potassium hexabromopalladate in #225 / r2SCAN+rVV10 / EFG tensor eigenvalue Vzz for K: 0.00 ×10²¹ V/m² / EFG tensor eigenvalue Vzz for Pd: 0.00 ×10²¹ V/m² / EFG tensor eigenvalue Vzz for Br: 54.3 ×10²¹ V/m² / EFG asymmetry (Br): 0.00 / unsigned quadrupole coupling constant (QCC) of Br: 405 MHz / highest nuclear quadrupole resonance frequency of bromine: 203 MHz
In4GaAs4P in R3m / GFN1-xTB (tight binding) (remark: without LO-TO splitting) / maximum zone-center phonon frequency (no LO-TO splitting): 322 cm-1
Al3PdSc6 in #11 / r2SCAN meta-GGA / plasma energy: 1.71 eV / Fermi-surface rms average of vF: 1.62 ×10⁵ m/s / product of electrical resistivity ρ and carrier mean free path λ: 29.8 ×10⁻¹⁶ Ω m² / minimum unscreened plasma frequency: 1.36 eV / maximum plasma frequency: 2.07 eV / ρ × λ (best axis): 20.6 ×10⁻¹⁶ Ω m²
Cr2TeO6 in #136 / r2SCAN+rVV10 / largest atomic magnetic moment: 2.35 μ_B / magnetisation μ0M: 0.00 T / energy advantage of parallel spin alignment over the best alternative arrangement: -39 meV per magnetic atom; vs experiment: ordered moment = 2.45 μB (powder, for Cr, 4.2 K, neutron diffraction)
Pcca BiGaO3(001) on P-4m2 Si3Ge(112) [diamond structure (110)] / r2SCAN+rVV10 / separation work: 1.62 J/m^2 / shortest interatomic distance across the interface: 1.69 angstrom / interface dipole potential: -0.360 eV
SnIn2Pt2IrY3 in #38 / r2SCAN meta-GGA / EFG tensor eigenvalue Vzz for In: -2.11 ×10²¹ V/m² / EFG asymmetry (In): 0.66 / unsigned quadrupole coupling constant (QCC) of In: 39.4 MHz / highest nuclear quadrupole resonance frequency of indium: 6.32 MHz / EFG tensor eigenvalue Vzz for Sn: -2.02 ×10²¹ V/m²
PtSnTiS6 in #156 / LC-ωPBE / theoretical bandgap energy: 5.4 eV
Ga5As2PS3 in #25 / r2SCAN meta-GGA / highest polar longitudinal optical phonon frequency: 435 cm-1
Y4Rh2Au in R-3m / r2SCAN meta-GGA / unscreened Drude plasma energy: 4.01 eV / minimum unscreened ħω_p over polarizations: 3.80 eV / lowest volume plasmon energy Ep: 11.31 eV / plasmonic quality factor −ε1/ε2 at 633 nm: 0.33 / total solar absorptance of an opaque surface: 44 % / daylight transmittance of a 10 nm film: 38 %
GaMnLaO5 in #55 / r2SCAN+U shifted to the HSE06 gap / direct absorption edge (α = 1 μm⁻¹): 3.34 eV / theoretical excess of the optical onset over the energy gap: 0.04 eV / direct absorption edge (α = 10 μm⁻¹): 3.89 eV / direct absorption coefficient at 589 nm: 0.00 per μm / limiting efficiency of a 0.5-micrometre-thick solar cell based on the direct absorption spectrum: 1.8 %
Sm2O2Se(01-11) deposited on SnO2(100) / r2SCAN+rVV10 / separation work: 0.964 J/m^2 / shortest interatomic distance across the interface: 2.05 angstrom / interface dipole potential: -1.36 eV
amorphous germanium-selenium (26 at.% Ge and 74 at.% Se) / r2SCAN+rVV10 (remark: a learned potential made the glass) / isochoric specific heat capacity from harmonic phonons at 500 K: 0.316 J/(g K) / isochoric specific heat capacity from harmonic phonons at 600 K: 0.318 J/(g K)
AlZn2CuSr in #44 / r2SCAN meta-GGA / EFG tensor eigenvalue Vzz for Sr: 2.12 ×10²¹ V/m² / EFG asymmetry (Sr): 0.15 / unsigned quadrupole coupling constant (QCC) of Sr: 15.6 MHz / highest nuclear quadrupole resonance frequency of strontium: 2.60 MHz / EFG tensor eigenvalue Vzz for Cu: 0.72 ×10²¹ V/m² / EFG asymmetry (Cu): 0.38
ZnAuNi6N2 in #225 / r2SCAN meta-GGA / C11: 356 GPa / C12: 157 GPa / C44: 48.5 GPa
POCl3 in #62 / r2SCAN+rVV10 / electron effective mass: 1.60 m_0
ordered In0.5Al0.5Sb in #122, Al-site Mg, growth conditions giving the lowest defect formation energy / r2SCAN+rVV10 with HSE06 band edges / ΔHf (EF = E_VBM + Eg/2): 0.21 eV
Gd2Re2Si2B in C2/m / r2SCAN meta-GGA / theoretical SOC-corrected band gap: 0.00 eV
PtSbSe in #31, (100) facet, slab thickness = 10.2 Å / HSE06 hybrid DFT / average DOS within approximately ±0.2 eV of the Fermi level: 0.348 states/eV per atom
Zn3K2F8 in #12 / r2SCAN shifted to the HSE06 gap / index of refraction at 589 nm along a principal axis tilted 9° from a: 1.42 / principal refractive index at 589 nm (axis nearly normal to the ab plane): 1.43 / refractive index for 589 nm light polarised parallel to the b-axis: 1.43
Fe4K14O13 in #14 / r2SCAN+U / energy above the convex hull: 0.0 meV per atom / crystal density: 2.82 g/cm^3
MgCaSrF6 in #163, electrons / r2SCAN + spin-orbit coupling / (PF/τ)_max (300 K): 3.1 ×10¹⁰ W/(m K² s) / (PF/τ)_max (900 K): 17 ×10¹⁰ W/(m K² s)
AlAgMg5 in #15 / r2SCAN meta-GGA / CIELAB lightness L*: 94 / CIELAB red-green coordinate a*: 0.00 / colour coordinate b*: 0.00 / CIELAB chroma C*: 0.00
beta-molybdenum diboride / r2SCAN meta-GGA / (s11 + s12) at T = 0 K: 1.62 1/TPa / 0 K compliance matrix element S13: -0.40 1/TPa / 0 K compliance matrix element S33: 1.69 1/TPa
Ba3SiO in #12 / r2SCAN+rVV10 / EFG tensor eigenvalue Vzz for Si: 2.61 ×10²¹ V/m² / EFG asymmetry (Si): 0.98 / EFG tensor eigenvalue Vzz for O: 1.02 ×10²¹ V/m² / EFG asymmetry (O): 0.42 / unsigned quadrupole coupling constant (QCC) of O: 0.631 MHz / highest nuclear quadrupole resonance frequency of oxygen: 0.183 MHz